Compound & Symmetry & System & Method & Volume [Å³ per atom] & experiment \\
\hline
CoPdPt & Cmcm & - & r2SCAN meta-GGA & 13.9 & - \\
Ti5Ga3 & Cmmm & - & DFT (PBEsol) & 15.5 & Ti5Ga3 (P63/mcm): volume 16.55 Å³/atom (diffraction) \\
IrLa$_4$Sn$_8$ & Pmm2 & - & r2SCAN meta-GGA & 28.6 & - \\
ordered ZnSe$_{0.5}$Te$_{0.5}$ & Pmn2$_1$ & - & r2SCAN meta-GGA & 25.5 & - \\
Be$_4$O$_7$Se & P1 & - & r2SCAN meta-GGA & 10.2 & - \\
BiInSe$_3$ & R3m & - & r2SCAN+rVV10 & 27.2 & - \\
Au$_4$CrPd$_3$ & Immm & - & r2SCAN meta-GGA & 16.2 & - \\
AgBa$_8$ & I4/mmm & - & r2SCAN meta-GGA & 57.0 & - \\
PdTaV & P4mm & at 1.5 GPa & SG4 & 15.0 & - \\
Fe$_2$La$_3$Sn$_4$ & C2/m & - & r2SCAN meta-GGA & 26.5 & - \\
Bi2Te3-type indium(III) telluride & - & - & rev-vdW-DF2 & 30.8 & In2Te3 (F-43m): volume 35.18 Å³/atom (diffraction) \\
Cd4S3O & P-43m & - & r2SCAN meta-GGA & 22.9 & - \\
AgCdAlTe3 & Cm & - & PBEsol+U & 31.4 & - \\
KMgSb & P4/nmm & - & DFT (PBEsol) & 31.3 & volume 31.65 Å³/atom (diffraction) \\
F$_8$LiSrW & I-4 & - & r2SCAN+U & 13.2 & - \\
molybdenum pentoxide & I-4 & - & r2SCAN meta-GGA & 13.1 & - \\
ordered Mg$_{0.5}$Cd$_{0.5}$Se & P4/mmm & - & PET-OMat-S (machine-learned potential) & 22.5 & - \\
ScV$_x$As$_{1-x}$O$_4$ (x = 0.25) & I4$_1$/amd & random solid solution & r2SCAN meta-GGA & 11.6 & - \\
ordered MgAs$_{0.5}$P$_{3.5}$ & P1 & - & DFT (PBEsol) & 19.8 & - \\
Y6BiO12 & R-3 & -1.6% uniaxial strain along [0001] & r2SCAN meta-GGA & 13.8 & - \\
As2SSe2 & R-3m & -3% biaxial strain in the (0001) plane & DFT-LDA & 20.2 & - \\
SbSe$_2$Sn & P2$_1$/m & - & SevenNet-l3i5 (machine-learned potential) & 28.9 & - \\
infinite-layer SrCuO2 & P4/mmm & -2.4% biaxial strain in the (100) plane & DFT-LDA & 12.2 & - \\
Cs$_2$PTl & Imm2 & - & r2SCAN+rVV10 & 42.0 & - \\
Bi$_8$Br$_{18}$Ca$_{21}$ & Fm-3m & - & r2SCAN meta-GGA & 35.1 & - \\
GaNi$_2$O$_7$Sr$_2$Y & Ima2 & - & r2SCAN+U & 13.1 & - \\
PdSb$_2$U & P4/nmm & +3% isotropic strain within the (001) plane & SevenNet-l3i5 (machine-learned potential) & 23.5 & - \\
Cl$_7$Rb$_3$V & P4/mbm & - & r2SCAN+U+rVV10 & 28.6 & - \\
Sr3Ag & Pnma & - & r2SCAN meta-GGA & 43.0 & - \\
Ag$_3$Au$_2$Sn & C2 & - & AM05 & 17.6 & - \\
Br$_6$KMgTb & P-31c & - & r2SCAN+rVV10 & 33.3 & - \\
BRu$_3$ & Cmcm & - & r2SCAN meta-GGA & 11.6 & - \\